Computed values

Q: What does r2SCAN+U give for SrFeO2Cl [C2/m]?
A: The conduction-band effective mass is 33.00 m_0.

Q: What does DFT-r2SCAN give for Ag2Mn2AlS6 [C2/m] (evaluated at temperature T = 300 K)?
A: The frequency at 50% cumulative lattice thermal conductivity for 100 nm grains is 130 1/cm and the frequency at 90% cumulative lattice thermal conductivity for 100 nm grains is 256 1/cm.

Q: What does r2SCAN+rVV10 and r2SCAN give for Ag(C4H4N2)(NO2) [C2/c]?
A: The band center of the strongest IR absorption is 1257 1/cm, the integrated intensity of the strongest infrared absorption band is 866 km/mol, the IR intensity summed over all modes is 1840 km/mol and the highest LO frequency of the IR-active modes is 3191 1/cm.

Task: estimate the r2SCAN+rVV10 result for Fm-3m LiCl(100) on Pm-3m KMgF3(100).
Answer: work of separation per unit area 0.32 J m-2, shortest nearest-neighbour distance across the interface 1.94 Å and interface dipole barrier 0.51 eV

Q: What does DFT-PBEsol give for LaCN2Br [P2_1/m] (remark: without LO-TO splitting)?
A: The top zone-centre optical mode is 2026 1/cm.

Q: What does DFT-PBEsol give for Nb4Ti3Mo2 [P-3m1]?
A: The atomic volume is 16.5 Å3/atom.

Task: estimate the r2SCAN+rVV10 result for amorphous SiBON (35.6 at.% Si, 6.8 at.% B, 9.8 at.% O and 47.8 at.% N) (remark: a learned potential made the glass).
Answer: mass density ρ_m 2.876 g/cm^3, E-modulus 218.459 GPa, mean number of nearest neighbours around a cation 3.845, average distance between bonded atoms 1.693 Å and formation energy -1.301 eV atom⁻¹

Task: estimate the r2SCAN+rVV10 result for ZnTeO3 [R-3].
Answer: atomic volume 14.6 Å3/atom
When ZnTeO3 (Pbca) is measured, the volume is 14.46 Å³/atom (diffraction).

Task: estimate the DFT-r2SCAN result for Mo5N4 [P6_3/mmc].
Answer: atomic volume 10.7 Å3/atom

Q: What does DFT-r2SCAN give for Ca2MgIn2 [C2/m]?
A: The mean Bader basin volume V_Bader of Ca is 17.0 Å3, the mean Bader basin volume V_Bader of Mg is 10.9 Å3 and the mean Bader basin volume V_Bader of In is 50.3 Å3.

Q: What does r2SCAN + spin-orbit coupling give for C24H30N8O6S2 [P-1]?
A: The valence-band spin-splitting energy is 0.00 meV, the valence-band spin-splitting coefficient α is 0.00 eV Å, the spin-splitting energy ΔE (CB) is 0.00 meV and the spin-splitting coefficient α_CB is 0.00 eV Å.

Q: What does DFT-r2SCAN give for the (01-12) surface of LiSr3RuO6 [R-3c] (ending in half a plane of LiSr over O)?
A: The surface energy γ is 1.07 J m-2.

Q: What does DFT-r2SCAN give for BaSrCaSnO [Pmmm] (superlattice with 1/1 periodicity)?
A: The atomic volume is 27.7 Å3/atom.

Task: estimate the DFT-r2SCAN result for Sc8CO3S3 [R-3m].
Answer: number of electrons in occupied 3d states per Sc atom 1.8, centre of gravity of the occupied Sc 3d states with respect to the Fermi energy -3.02 eV, number of electrons in occupied 2p states per C atom 3.4, centre of gravity of the occupied C 2p states with respect to the Fermi energy -3.00 eV, number of electrons in occupied 2p states per O atom 5.0 and centre of gravity of the occupied O 2p states with respect to the Fermi energy -6.71 eV

Task: estimate the DFT-HSE06 result for Be6Al2O9 [P31m].
Answer: formation energy -2.90 eV atom⁻¹

Q: What does DFT-PBEsol give for Pd2CuIn [P4/mmm]?
A: The mean density of states in a window of roughly ±0.2 eV centred on E_F is 0.227 states/eV per atom, the average electron speed at the Fermi level is 6.406 10⁵ m/s, the G_H is 65.65 GPa, the Young's modulus E in the Hill approximation is 173.5 GPa, the c11 is 226.9 GPa and the c12 is 121.0 GPa.